Simulation summary

According to HSE06 on a learned potential's paths, Pb migration by the vacancy mechanism in cotunnite (PbCl2) in Pnma (charge: 2, path: the easiest) has an activation energy for migration of 0.81 eV.

According to PBEsol on HSE06 bands+SOC, InAuTi in F-43m (biaxial ε∥ = +2%, (001) plane) has a directionally averaged electron mobility at 300 K of 250.3 cm² V⁻¹ s⁻¹, an electron mobility at 300 K averaged over directions in the strained plane of 301.6 cm² V⁻¹ s⁻¹, a mobility of electrons along the normal to the strained plane at T = 300 K of 147.8 cm² V⁻¹ s⁻¹, a μh (300 K, directional average) of 57.67 cm² V⁻¹ s⁻¹, a hole mobility at 300 K averaged over directions in the strained plane of 52.26 cm² V⁻¹ s⁻¹ and an out-of-plane hole mobility at 300 K (normal to the strain plane) of 68.49 cm² V⁻¹ s⁻¹.

At the PBEsol+DMFT level, V substituting for Ti (site 2 of 2) in TiTaRu2 in Cmmm (1 in 6) shows a largest long-lived d-shell local moment in the paramagnetic state of 0.628 μB and a maximum short-time (τ = 0) d-shell moment of 1.925 μB.

According to PBEsol+DMFT, RhScLaSi₂ in I-4m2 has a largest long-lived d-shell local moment in the paramagnetic state of 0.027 μB, a maximum short-time (τ = 0) d-shell moment of 1.212 μB and a quasi-particle mass in units of the bare band mass of 1.025.

According to r2SCAN+rVV10, the (10-11) surface of K3P in P63/mmc (ending in K over 2 K) has a specific surface energy of 0.32 J m-2.

At the r2SCAN meta-GGA level, SnZrPb₂O₆ in Pmm2 (biaxial ε∥ = +1%, (001) plane) shows a me* of 0.36 m0.

At the HISS level, a neutral S_Nb center (13-fold site) in Nb₅S₂ in P-1 (supercell size: 28 atoms) shows a density of electronic states g(E) within roughly 0.4 eV on either side of the Fermi level of 0.492 states/eV per atom.

Experiment gives Be (P63/mmc) a volume of 8.11 Å³/atom (diffraction). According to r2SCANh, Be in P6₃/mmc has a mean atomic volume of 7.9 Å3/atom.

At the rigid-ion Morse (force field) level, ZrBaO₃ in I4/mcm ((001) biaxial strain, ε∥ = +3%, ε⊥ = 0) (remark: doubtful) shows a strain energy per atom of 33.59 meV atom⁻¹ and an avg. in-plane stress (+ = tension) of 11.07 GPa.

According to HSE06 hybrid DFT, MnSc2HfS6 in R3 has a calculated bandgap energy of 2.45 eV.

According to HSE06 hybrid DFT, a Ga_Zn center in Ga₂ZnGeN₄ in I-42m has an ε(0/+1) − Ev of 2.96 eV and a donor ionization energy (0/+1) of 0.03 eV.

At the r2SCAN meta-GGA level, amorphous 34.8HfO₂·27ZrO₂·25.8MgO·12.4Al₂O₃ (remark: a learned potential made the glass) shows an εs of 16.2.